formula & space group & case & functional & remark & result & experiment \\
\hline
rock-salt SrO & Fm-3m & - & HSE06 & - & theoretical direct band gap 4.882 eV; VRH shear modulus G 59.07 GPa; Young's modulus (Voigt–Reuss–Hill average) 145.9 GPa; elastic constant C$_{11}$ 175.6 GPa; elastic constant C$_{44}$ 56.62 GPa; v$_t$ (polycrystal) 3.440 km/s & smallest direct gap = 5.79 eV (NaCl structure, 2 K, at X), shear modulus = 58.7 GPa, Young's modulus = 146.9 GPa (240 K, Hill average of single-crystal elastic constants), C11 = 170 GPa (298 K), C44 = 55.6 GPa (rocksalt), transverse speed of sound = 3.43 km/s (rock salt, polycrystal) \\
Ba4CaCu3O9 & Pm-3n & - & r2SCAN & - & CIE L* 36; color coordinate a* -5; CIELAB yellow-blue coordinate b* -7; C* (CIELAB color) 9 & - \\
Cs6AlSb3 & P21/m & at 300 K & r2SCAN+rVV10 & - & κ$_{ph}$ 0.39 W/m·K; monoisotopic lattice thermal conductivity 0.39 W/m·K; lattice thermal conductivity κ$_L$ for 100 nm grains 0.33 W/m·K; thermal diffusivity of the lattice 0.42 mm²/s; heat capacity at constant volume (C$_v$) 0.93 MJ/(m³ K); heat-capacity-weighted anharmonic phonon linewidth as a percentage of frequency 3.7 & - \\
AlGa$_2$N$_3$ & I$\bar{4}$m2 & - & PBEsol & - & theoretical energy band gap 2.41 eV & AlGa2N3 (alloy, P63mc): band gap = 4.09 eV (film, photoluminescence peak) \\
amorphous silicon magnesium aluminum tantalum oxide (Si$_{0.42}$Mg$_{0.26}$Al$_{0.25}$Ta$_{0.07}$O$_{1.65}$) & - & - & r2SCAN & a learned potential made the glass & ΔE$_f$ -2.977 eV per atom & - \\
MoAlSc$_2$O$_6$ & R3 & - & r2SCAN+U and HSE06 & - & wavenumber of the highest-lying longitudinal polar phonon 749 cm-1 & - \\
Cu$_3$Zn$_3$Au$_2$ & Pmmn & 2 + 2 superlattice & r2SCAN & - & theoretical energy band gap 0.00 eV & - \\
Al$_2$Au$_6$Ti & Fmmm & - & r2SCAN & - & free-carrier plasma energy without interband screening 4.29 eV; smallest principal Drude plasma energy ħω_p 3.34 eV; α$_s$ (opaque sample) 44 %; VLT (10 nm film) 18 %; bandwidth of hyperbolic dispersion 0.00 eV; mean imaginary part of the interband dielectric function from 800 to 2500 nm 26 & - \\